CsSnSb (space group P63mc) was studied in vdW-DF-C09, where its hole effective mass (harmonic mean over directions) equals 0.203 mₑ, its isotropic shear modulus μ (Hill approximation) equals 13.80 GPa, its Young's modulus (Voigt–Reuss–Hill average) equals 34.88 GPa, its elastic stiffness coefficient c11 equals 40.54 GPa and its elastic stiffness coefficient c12 equals 18.22 GPa.
AlAsSnSe (space group P3m1) was studied in optB88-vdW, where its CBM effective mass equals 0.15 mₑ.
PaFeSi2 (space group Pnma) was studied in DFT-r2SCAN, where its D(E_F) equals 0.69 per eV per atom.
Within DFT-HSE06, Al2Se3 (space group I41md) is found to have a unit-cell parameter a of 7.087 Å, a c lattice constant of 11.10 Å, a density of 3.465 g/cm3 and a mean nearest-neighbour distance of 2.368 Å. When Al2Se3 (defect wurtzite, P63mc) is measured, the density is 3.91 g/cm³.
Within DFT-r2SCAN, Sc5Ga2Sb (space group I4/mcm) is found to have a Ga-site V_zz of 4.91 ×10²¹ V/m², an electric field gradient asymmetry η at the gallium nucleus of 0.69, a Ga quadrupolar coupling magnitude of 20.3 MHz, a highest ν_NQR(Ga) of 10.9 MHz, a Sb-site V_zz of 2.62 ×10²¹ V/m² and an electric field gradient asymmetry η at the antimony nucleus of 0.00.
Within DFT-r2SCAN, HfCo3B2(10-11) (space group P6/mmm) (Co termination above B) is found to have a work function Φ of 4.6 eV.
Within DFT-PBEsol, ZnPt4Ni2Pd2 (space group Imm2) is found to have a net magnetic moment μ of 0.1 μB/atom.
Within DFT-r2SCAN, ordered FrRb2I2.5Br0.5 (space group C2/m) is found to have an average high-frequency dielectric constant of 2.646 and an orientationally averaged refractive index in the long-wavelength limit of 1.627.
YNi4ZnSn2 (space group R-3m) was studied in DFT-r2SCAN, where its imaginary part of the interband dielectric function at 3 eV equals 7.6 and its imaginary part of the interband dielectric function at 5 eV equals 8.6.
Within DFT-HSE06, double perovskite Sr2MgUO6 is found to have a theoretical bandgap of 4.1 eV.
TiTaAl2 (space group P2/m) was studied in OFR2, where its density of states within about 0.2 eV of the Fermi energy equals 0.857 states/eV per atom and its average v_F equals 2.910 10⁵ m/s.
A two-dimensional (2D) nanosheet of SnInBiTe4 was studied in DFT-HSE06 (remark: doubtful), where its E_vac − E_VBM equals 5.4 eV.
Within DFT-r2SCAN, Ti2PdAs2 (space group P63/mmc) is found to have a density of 6.94 g/cm3.
Within SevenNet-l3i5 (machine-learned potential), InSeO3F(001) (space group P-1) (film thickness 19.6 Å) is found to have a surface formation energy of 0.2 J m-2.
Within DFT-r2SCAN, La3BS6 (space group Cmc21) is found to have an average phonon frequency of the La atoms of 108 cm⁻¹, an average phonon frequency of the B atoms of 517 cm⁻¹ and an average phonon frequency of the S atoms of 230 cm⁻¹.
CoV2S4 (space group C2/m) was studied in DFT-r2SCAN, where its Co-site V_zz equals 6.09 ×10²¹ V/m², its electric field gradient asymmetry η at the cobalt nucleus equals 0.44, its Co quadrupolar coupling magnitude equals 61.8 MHz, its highest ν_NQR(Co) equals 13.0 MHz, its V-site V_zz equals 2.52 ×10²¹ V/m² and its electric field gradient asymmetry η at the vanadium nucleus equals 0.80.
Pmmn CuTe(001) on P21/c As2Se3(010) was studied in r2SCAN+rVV10 (remark: this method failed a lab check: work of separation), where its work of separation per unit area equals 0.27 J m-2.
HfFe6P4 (space group P-6m2) was studied in DFT-r2SCAN, where its B_0 equals 158 GPa.
ScAm3O6 (space group R-3) was studied in DFT-r2SCAN, where its formation enthalpy equals -3.3 eV/atom.
Ta6W5Rh (space group Immm) was studied in DFT-r2SCAN, where its real part of the dielectric function at 633 nm equals -4.5 and its imaginary dielectric function ε_2(633 nm) equals 25.
amorphous (SiO2)0.815(Na2O)0.185 was studied in r2SCAN+rVV10 (remark: a learned potential made the glass; this method failed its lab check; its conductivities tend to be low), where its k_AF (T = 600 K) equals 0.973 W/m·K.
Within r2SCAN+U+rVV10, NH4Ni(HCO2)Cl2 (space group C2/c) is found to have a B_0 of 28 GPa.
Within DFT-r2SCAN, RbIrF6 (space group P-1) is found to have an average volume per atom of 16 A^3/atom.
Within DFT-r2SCAN, CaCuO2 (space group P4/mmm) is found to have a bandgap pressure coefficient α_P of -1.4 meV/GPa, a theoretical band gap volume deformation potential of 0.18 eV, a theoretical direct band gap deformation potential ∂E_g,dir/∂ln V of -0.73 eV, a logarithmic derivative of the magnetic moment with respect to volume of 0.25 and a bulk modulus of 128 GPa. Experimentally, CaCuO2 (P4/mmm) has a bulk modulus of 96 GPa.